{"compound": "Ac3NpP2N8", "space_group": "No. 164", "method": "DFT (r2SCAN)", "absolute local spin moment on Np including SOC [μ_B]": 1.76}
{"compound": "ThCr2Si2-type PrCo2P2", "method": "DFT (r2SCAN)", "real part of the dielectric constant at a wavelength of 633 nm": 1.5, "imaginary part of the relative permittivity at 633 nm": 11}
{"compound": "RhGaSn", "space_group": "No. 216", "method": "DFT (r2SCAN)", "remark": "metallic, and in good metals electrons carry most of the heat", "Pugh ratio (K/G)": 4.14, "longitudinal acoustic velocity [km s⁻¹]": 4.27, "speed of sound (transverse waves) [km s⁻¹]": 1.83, "mean sound velocity vm [km s⁻¹]": 2.07, "Debye temperature [K]": 231, "minimum lattice thermal conductivity κ_min [W/m·K]": 0.62}
{"compound": "RaCaMgP2", "space_group": "No. 36", "method": "r²SCAN+rVV10", "energy separation between the two highest valence bands [eV]": 0.23}
{"compound": "GaGeSb2", "space_group": "No. 166", "method": "hybrid DFT (HSE06)", "lowest optical phonon frequency at Γ (imaginary shown as negative) [cm⁻¹]": 84.39}
{"compound": "YbYV2O8", "space_group": "No. 119", "method": "DFT (r2SCAN)", "V 3d electron count per atom (filled states)": 2.9, "band center ε_3d − E_VBM of occupied V states [eV]": -3.13, "O 2p electron count per atom (filled states)": 4.8, "band center ε_2p − E_VBM of occupied O states [eV]": -2.06}
{"compound": "Co4Ni5Pt", "space_group": "No. 38", "method": "DFT (PBEsol)", "average DOS within approximately ±0.2 eV of the Fermi level [states/eV per atom]": 1.082, "spin polarisation in the vicinity of the Fermi level [%]": -67.90, "maximum atom-resolved spin moment [μ_B]": 1.753}
{"compound": "Fe2AlB2", "space_group": "No. 65", "system": "two-up, one-down spin sequence", "method": "DFT (PBEsol)", "average DOS within approximately ±0.4 eV of the Fermi level [states/eV per atom]": 0.627, "spin polarisation in the vicinity of the Fermi level [%]": -4.18, "maximum atom-resolved spin moment [μ_B]": 1.056, "expt.": "Fe2AlB2 (Cmmm): ordered moment 1.22 μB (for Fe, 5 K, SQUID saturation magnetization per Fe atom)"}
{"compound": "CdSnZn2Te4", "space_group": "No. 82", "system": "uniaxial strain ∥ [001]: -0.75%", "method": "DFT (LDA)", "E_strain [meV per atom]": 0.095, "uniaxial stress (+ tensile, − compressive) [GPa]": -0.121}
{"compound": "4H-SiC", "space_group": "P63mc", "system": "P on Si's site next to interstitial H", "method": "hybrid DFT (HSE06)", "pairing energy for (P(Si)-H(i))^•• from P(Si)^• + H(i)^• (positive = bound) [eV]": -0.40, "pairing energy for (P(Si)-H(i))^× from P(Si)^• + H(i)′ (positive = bound) [eV]": 0.45}
{"compound": "NbMoSi2", "space_group": "No. 156", "method": "DFT (PBEsol)", "remark": "without LO-TO splitting", "ω_max(Γ) [cm⁻¹]": 444}
{"compound": "(010)-oriented Fe5Zn surface", "space_group": "No. 65", "system": "thickness t = 17.8 Å", "method": "MS-PBEl", "total magnetic moment per atom [Bohr magnetons per atom]": 2.07}